DFT results

Within r2SCAN+rVV10, the CaCu5-type Cu₅Sr(303̄1) surface is found to have an electron work function of 3.50 eV.
Cd₃MgSeTe₃ (#160) was studied in HSE (remark: doubtful: it includes the strain energy of another functional's geometry), where its ΔHf equals -0.75 eV/atom.
In experiments on FeGe (P213), the volume is 12.89 Å³/atom (diffraction). hexagonal FeGe (#191) was studied in SevenNet-0 (machine-learned potential), where its atomic volume equals 14.4 Å3/atom.
Within r²SCAN, BiNb₅O₁₅ (#2) (element: O) is found to have an energy to create one oxygen vacancy on a crystal facet of -0.63 eV.
MgPd(100) on top of cubic TaN(100) was studied in r2SCAN+rVV10, where its W_sep equals 2.44 J/m^2, its smallest cross-interface atomic separation equals 2.16 Å and its interfacial contact potential equals 1.51 eV.
LaRhBN (P4/nmm) was studied in r2SCAN+SOC, where its electronic DOS in a window of about ±0.2 eV centered on the Fermi energy equals 0.204 states/eV per atom.
P₄Rh₄Y₃ (#71) was studied in r²SCAN, where its volume-normalized absorption cross section of a small nanosphere in water (400–700 nm) equals 13 μm²/μm³ and its volume-normalized absorption cross section of a small nanosphere in water (700–1350 nm) equals 6.1 μm²/μm³.
Sr2SnBi4 (I4/mmm) was studied in r2SCAN+rVV10, where its occupation n_6p per Bi atom equals 3.6 and its centroid of the occupied Bi 6p PDOS (EF = 0) equals -2.37 eV.
Cr₃Ir₇ (#12) was studied in r²SCAN, where its worst-axis ρ0λ equals 23.3 ×10⁻¹⁶ Ω m².
amorphous SnO₂-Ga₂O₃-Al₂O₃ (13.9 mol% Ga₂O₃ and 12.7 mol% Al₂O₃, balance SnO₂) was studied in r2SCAN+rVV10 (remark: a learned potential made the glass), where its harmonic heat capacity at 100 K equals 0.166 J g⁻¹ K⁻¹, its harmonic heat capacity at 150 K equals 0.257 J g⁻¹ K⁻¹, its harmonic heat capacity at 200 K equals 0.330 J g⁻¹ K⁻¹, its harmonic heat capacity at 250 K equals 0.387 J g⁻¹ K⁻¹, its harmonic heat capacity at room temperature equals 0.430 J g⁻¹ K⁻¹ and its harmonic heat capacity at 400 K equals 0.485 J g⁻¹ K⁻¹.
Within r2SCAN+U, Fe₂GdMgO₆ (#1) is found to have a μ_0M_s of 0.33 T.
Within LAK, In₄Ni (#221) is found to have an electronic DOS in a window of about ±0.2 eV centered on the Fermi energy of 0.472 states/eV per atom.